Computed values

Compound, Space group, System, Theory, Result, experiment
Zr2Pd9Ge, P4/mmm, -, r2SCAN, volume-normalised absorption cross-section of a small spherical particle in water over 400–700 nm 9.5 μm²/μm³; volume-normalised absorption cross-section of a small spherical particle in water over 700–1350 nm 2.8 μm²/μm³, -
Mg3ZrAg4, P4/mmm, -, r2SCAN, zirconium site moment 0.49 Bohr magnetons, -
NiCu(001) surface, I41/amd, 15.7 Å film, r2SCAN, magnetization M 0.25 μB per atom, -
HfZrCoAs(10-1) surface, P21/m, -, r2SCAN, γ_surf 1.62 J m-2, -
BaMg4Si3, P4/mmm, -, r2SCAN, ρλ product along the least favorable axis 144 ×10⁻¹⁶ Ω m², -
VSn2TaTe7Se, Pm, at 4 GPa, LDA, electronic DOS in a window of about ±0.4 eV centered on the Fermi energy 0.509 states/eV per atom, -
strontium bromapatite (Sr5(PO4)3Br), -, -, r2SCAN, convex hull distance ΔE_hull 0.0 meV atom⁻¹; cohesive energy 5.72 eV atom⁻¹; ρ_calc 4.28 g/cm^3, -
ZrNbAl6, P4/mmm, -, r2SCAN, formation energy -0.48 eV atom⁻¹, -
SnSi5, I-4m2, +1.2% uniaxial strain along [110], HSE06, calculated minimum direct band gap 0.884 eV, -
ScMg6Zr, P4/mmm, -, r2SCAN, mean atomic volume 22.5 Å³ per atom, -
CuAu-ordered CuAlSe2, P-4m2, -, MS2, calculated minimum direct band gap 1.485 eV, CuAlSe2 (I-42d): band gap = 2.5 eV (optical absorption and thermoreflectance)
In6GaN7, I-4m2, -, PBEsol, modulus of rigidity (Hill average) 57.30 GPa; VRH Young's modulus 151.4 GPa; single-crystal elastic constant C11 236.9 GPa; single-crystal elastic constant C12 65.28 GPa; single-crystal elastic constant C13 120.4 GPa, -